According to DFT-r2SCAN, BaRu2P2 (I4/mmm) has a phonon-limited resistivity at 300 K of 21.1 μΩ cm.

At the DFT-r2SCAN level, Zr2Si3Te (Cmcm) shows a phonon-limited resistivity at 300 K of 33.7 μΩ cm.

According to DFT-PBEsol, AuCu3-type YIn3 (Pm-3m) (+1% biaxial strain in the (001) plane) has a phonon-limited resistivity at 300 K of 13.2 μΩ cm. Measurements on unstrained YIn3 (Pm-3m) find a resistivity of 8 μΩ cm (single crystal, 295 K, four-wire resistance).

At the DFT-PBEsol level, 211 MAX phase Ti2AlC (+2% biaxial strain in the (0001) plane) shows a phonon-limited resistivity at 300 K of 12.1 μΩ cm. As measured, unstrained Ti2AlC (211 MAX phase, P63/mmc) has a resistivity of 36 μΩ cm (300 K).

According to DFT-r2SCAN, Ag (metallic silver) has a phonon-limited resistivity at 300 K of 1.8 μΩ cm. Experimentally, it has a resistivity of 1.6 μΩ cm (300 K).

At the DFT-r2SCAN level, LaCuGa3 (I4mm) shows a phonon-limited resistivity at 300 K of 19.9 μΩ cm.

According to DFT-r2SCAN, LiCu2 (I4/mmm) has a phonon-limited resistivity at 300 K of 4.1 μΩ cm.

According to DFT-r2SCAN, TiN (titanium(III) nitride) has a phonon-limited resistivity at 300 K of 16.9 μΩ cm. In the lab, TiN (Fm-3m) shows a resistivity of 22 μΩ cm (NaCl type).